First-principles data

In1 Mg1 Te2 (R-3m, rhombohedral) by r2SCAN+rVV10 -> bulk modulus 50 GPa
Ge2 Pb1 Si1 (Amm2, orthorhombic), -1.6% uniaxial strain along [100] by r2SCAN -> maximum first-shell bond length around silicon 2.694 Å, mean lateral strain ε$_{lat}$ 0.342 %
CuPd(110) on LiCl(110) (rock salt structure) by r2SCAN+rVV10 (remark: this method failed a lab check: a work of adhesion's change between two substrates) -> work of separation 0.69 J/m2, W$_{ad}$ (capped at 2γ_metal) 0.69 J/m2, contact angle (CA) 130 deg
CsBiSSe (R3m), +1.6% biaxial strain in the (0001) plane, other dimensions held by r2SCAN+SOC -> computed bandgap energy 0.86 eV
Mg1 O3 Sn1 (I4/mcm, tetragonal) by r2SCAN -> convex hull distance ΔE$_{hull}$ 369 meV/atom, cohesion energy 4.65 eV/atom, ρ$_{calc}$ 5.38 g/cm³, ΔH$_{f}$ (incl. SOC) -1.945 eV/atom
Ba6Y2Co4O15 (P2/c) by r2SCAN+U -> conduction-band effective mass along a 8.9 m0
Ca5 N6 Si2 (C2/m, monoclinic), Li$_\text{Ca}$ center, site 4h at 0 0.24 0.5, in the growth that favours it most by r2SCAN with HSE06 band edges (remark: further charges may be stable) -> formation energy with the Fermi level at midgap 0.26 eV
In0.0625Al0.9375P/GaAs0.875P0.125 on GaP(001) by HSE06 + spin-orbit coupling -> electron barrier from the first layer into the second layer 0.574 eV, hole barrier from the first layer into the second layer -1.161 eV, computed band gap of the first layer 2.150 eV, computed band gap of the second layer 1.563 eV
Ir1 Ru1 Zn6 (P-3m1, trigonal) by r2SCAN -> bulk modulus 157 GPa
LaTi3O7 (P21/m) by r2SCAN+U -> electron effective mass 4.40 m0
Ca1 Ge1 Sr1 (P-62m, hexagonal) by r2SCAN -> average volume per atom 30.6 Å^3/atom; vs measured: Ca1 Ge1 Sr1 (Pnma): volume 30.77 Å³/atom (diffraction)
titanium(0001) grown on zinc silicon nitride (010), lattice match 2 by r2SCAN+rVV10 (remark: this method failed a lab check: work of separation) -> work of separation 3.70 J/m2
Na2CdCl4 (Cmmm) by PET-OMAD-S (machine-learned potential) -> formation energy -1.54 eV/atom
Fe1 Ge2 La1 (P-1, triclinic) by r2SCAN -> C$_{44}$ 53.9 GPa, C$_{55}$ 48.6 GPa, C$_{66}$ 37.0 GPa, C$_{14}$ 10.1 GPa, C$_{15}$ 1.9 GPa, C$_{16}$ 7.2 GPa
B1 Cd1 Li1 O3 (P-6, hexagonal), at 300 K by r2SCAN -> median speed of heat-carrying phonons along the highest-κ direction 2.9 km s⁻¹, median τ$_{ph}$ (heat carriers, highest-κ direction) 7.6 ps
Bi2 Ca1 S4 (R-3m, rhombohedral) by r2SCAN+rVV10 -> convex hull distance ΔE$_{hull}$ 38 meV/atom, cohesion energy 3.80 eV/atom, ρ$_{calc}$ 5.48 g/cm³, ΔH$_{f}$ (incl. SOC) -0.903 eV/atom
ScMn2 (Cmcm) by r2SCAN -> ρ$_{calc}$ 5.12 g/cm³, energy above the convex hull of competing phases 7 meV/atom, cohesion energy 3.63 eV/atom, electronic DOS g(E$_{F}$) 0.76 per eV per atom
In1 Zn5 Zr6 (Immm, orthorhombic) by r2SCAN -> reflectivity (450 nm) 54 %, reflectivity (550 nm) 55 %, reflectivity (633 nm) 56 %, reflectivity (650 nm) 55 %
Br4 Cl2 In2 Np1 (C2/m, monoclinic) by HSE06 -> computed E$_{g}$ (direct) 2.41 eV
C$_{14}$H$_{18}$CdO$_{12}$S$_{2}$ (P-1, triclinic) by r2SCAN+rVV10 -> bandgap pressure coefficient α$_{P}$ -13.3 meV/GPa, computed change in band gap per unit volumetric strain 0.26 eV, computed direct-gap volume deformation potential a$_{V}$ 0.16 eV, K 19.5 GPa
C5H5AlBr3N (P21/c) by r2SCAN+rVV10 -> effective mass m$_{n}$* for electrons 11° away from the a axis 7.3 m0, electron m* at 11° relative to the a–b plane normal 17 m0, electron effective mass along b 22 m0
Cl6 Cs1 Na2 Pu1 (R3, rhombohedral) by r2SCAN+rVV10 -> convex hull distance ΔE$_{hull}$ 51 meV/atom, cohesion energy 3.77 eV/atom, ρ$_{calc}$ 3.62 g/cm³, ΔH$_{f}$ (incl. SOC) -2.297 eV/atom
HfTi2Nb2 (P21/m) by r2SCAN -> real part of the relative permittivity at 633 nm -8.3, absorptive part ε$_{2}$ of the complex permittivity for 633 nm light 20
Mg4 Pd7 Si6 (Im-3m, cubic) by r2SCAN (remark: metallic, and in good metals electrons carry most of the heat) -> K/G 1.76, longitudinal elastic wave velocity (v$_{l}$) 5.89 km s⁻¹, transverse acoustic velocity 3.35 km s⁻¹, average elastic wave velocity v$_{m}$ 3.72 km s⁻¹, Debye characteristic temperature 446 K, minimum lattice contribution to the thermal conductivity 1.1 W m⁻¹ K⁻¹